Simulation summary

1. AgCsH2 [#15]: r2SCAN cell volume per atom 22 A^3/atom
2. EuZr2NbN4 [R-3m]: r2SCAN cell volume per atom 13 A^3/atom
3. B2 CuSc: PET-OMAD-S (machine-learned potential) cell volume per atom 17 A^3/atom [lab value: volume 17.26 Å³/atom (diffraction)]
4. Al2Ni [#164]: PBE cell volume per atom 14 A^3/atom
5. AlBeF6Li [#1]: r2SCAN cell volume per atom 12 A^3/atom
6. AlGaNP [#25], +1% biaxial strain in the (001) plane: PBE cell volume per atom 16 A^3/atom
7. ClLiO4 [#62]: HSE06 cell volume per atom 12 A^3/atom [lab value: volume 11.91 Å³/atom (173 K, diffraction)]
8. MgSe2Zn [#166]: PBEsol cell volume per atom 19 A^3/atom
9. B2H9K3 [#164]: r2SCAN+rVV10 cell volume per atom 13 A^3/atom
10. hcp Y [P63/mmc]: LDA cell volume per atom 30 A^3/atom [lab value: volume 33.79 Å³/atom (diffraction)]
11. ScTiCrB6 [Pmma]: PBE cell volume per atom 9 A^3/atom
12. AuCa [#63]: r2SCAN cell volume per atom 25 A^3/atom
13. CN3Ti4 [#221]: PBEsol cell volume per atom 9 A^3/atom
14. B3Ca2Rh6 [#187]: r2SCAN cell volume per atom 14 A^3/atom
15. B7HOs6 [#194]: r2SCAN cell volume per atom 9 A^3/atom
16. Ac2GeMgO6 [#225]: r2SCAN cell volume per atom 12 A^3/atom
17. BF4Rb [#44]: r2SCAN cell volume per atom 16 A^3/atom [lab value: BF4Rb (Pnma): volume 15.61 Å³/atom (diffraction)]
18. Cu3Ga2InO6 [#12]: WC cell volume per atom 12 A^3/atom
19. Ca2Cu10H [#38]: r2SCAN cell volume per atom 14 A^3/atom
20. F6Na2Np [#150]: r2SCAN+rVV10 cell volume per atom 12 A^3/atom
21. AlN2Sc [#115], -2.4% biaxial strain in the (001) plane: PET-MAD-S 1.6+D3(BJ) (machine-learned potential) cell volume per atom 12 A^3/atom
22. Bi2BrCl3O2 [#11]: r2SCAN+rVV10 cell volume per atom 22 A^3/atom
23. Mg2P2Pb [#164]: r2SCAN+rVV10 cell volume per atom 23 A^3/atom
24. CuSnZr [#186]: r2SCAN cell volume per atom 19 A^3/atom